compound & space group & theory & result & experiment \\
\hline
CsCl-type TiNi & - & revTPSS & elastic stiffness constant C$_{33}$ 203 GPa; elastic stiffness constant C$_{44}$ 54.7 GPa; elastic stiffness constant C$_{66}$ 54.7 GPa & C44 40 GPa (B2) \\
Ag4Pt2GaSi & P-6m2 & GGA-PBEsol & elastic stiffness constant C$_{33}$ 165.5 GPa; elastic stiffness constant C$_{44}$ 41.62 GPa; Poisson's ratio (Voigt–Reuss–Hill average) 0.401; longitudinal acoustic velocity (polycrystalline average) 3.949 km s⁻¹; transverse elastic wave velocity in the polycrystal 1.608 km s⁻¹; Debye temperature derived from elastic moduli 211.8 K & - \\
cubic TmZn & Pm$\bar{3}$m, No. 221 & PBE0 & elastic stiffness constant C$_{33}$ 107 GPa; elastic stiffness constant C$_{44}$ 60.2 GPa; elastic stiffness constant C$_{66}$ 60.2 GPa & C44 52.2 GPa (300 K) \\
monoclinic Ca$_4$LaO(BO$_3$)$_3$ & Cm, No. 8 & r2SCANh & elastic stiffness constant C$_{33}$ 163 GPa; elastic stiffness constant C$_{44}$ 34.0 GPa; elastic stiffness constant C$_{66}$ 49.9 GPa & - \\
YLF (LiYF$_4$) & - & PBE0 & elastic stiffness constant C$_{33}$ 166 GPa; elastic stiffness constant C$_{44}$ 41.1 GPa; elastic stiffness constant C$_{66}$ 26.3 GPa & C33 156 GPa (single crystal), C44 40.9 GPa (tetragonal, single crystal, 298 K), C66 17.7 GPa (single crystal) \\
hexagonal ZnS & - & rev-vdW-DF2 & elastic stiffness constant C$_{33}$ 141 GPa; elastic stiffness constant C$_{44}$ 27.0 GPa; elastic stiffness constant C$_{66}$ 31.5 GPa & C33 138 GPa (single crystal, ultrasonic), C44 28.6 GPa, C66 32.4 GPa \\
Li3F2Cl & P-3m1 & GGA-PBEsol & elastic stiffness constant C$_{33}$ 99.21 GPa; elastic stiffness constant C$_{44}$ 30.34 GPa; Poisson's ratio (Voigt–Reuss–Hill average) 0.287; longitudinal acoustic velocity (polycrystalline average) 6.051 km s⁻¹; transverse elastic wave velocity in the polycrystal 3.305 km s⁻¹; Debye temperature derived from elastic moduli 497.5 K & - \\
trigonal Sc$_3$PtZn$_2$ & P$\bar{3}$m1, No. 164 & GGA-PBEsol & elastic stiffness constant C$_{33}$ 200.7 GPa; elastic stiffness constant C$_{44}$ 38.62 GPa; direction-averaged Drude plasma frequency 3.850 eV; unscreened plasma energy in the basal plane 4.100 eV; Drude ħω_p (c-axis component) 3.293 eV; directionally averaged resistivity–mean free path product 13.03 10⁻¹⁶ Ω m² & - \\
tetragonal SrTaIr$_2$Al & I$\bar{4}$m2, No. 119 & GGA-PBEsol & elastic stiffness constant C$_{33}$ 199.3 GPa; elastic stiffness constant C$_{44}$ 39.14 GPa; direction-averaged Drude plasma frequency 3.325 eV; unscreened plasma energy in the basal plane 3.390 eV; Drude ħω_p (c-axis component) 3.190 eV; directionally averaged resistivity–mean free path product 16.39 10⁻¹⁶ Ω m² & - \\
tetragonal HfTi$_3$P$_2$ & I4mm, No. 107 & HSE & elastic stiffness constant C$_{33}$ 341.3 GPa; elastic stiffness constant C$_{44}$ 81.09 GPa; Poisson's ratio (Voigt–Reuss–Hill average) 0.274; longitudinal acoustic velocity (polycrystalline average) 6.415 km s⁻¹; transverse elastic wave velocity in the polycrystal 3.582 km s⁻¹; Debye temperature derived from elastic moduli 478.5 K & - \\
Ca4BiTe2Br & I4/mmm & GGA-PBEsol & elastic stiffness constant C$_{33}$ 67.81 GPa; elastic stiffness constant C$_{44}$ 16.09 GPa; Poisson's ratio (Voigt–Reuss–Hill average) 0.242; longitudinal acoustic velocity (polycrystalline average) 3.721 km s⁻¹; transverse elastic wave velocity in the polycrystal 2.169 km s⁻¹; Debye temperature derived from elastic moduli 228.1 K & - \\
orthorhombic SmScO$_3$ & Pnma, No. 62 & optB88-vdW & elastic stiffness constant C$_{33}$ 283 GPa; elastic stiffness constant C$_{44}$ 84.8 GPa; elastic stiffness constant C$_{66}$ 104 GPa & - \\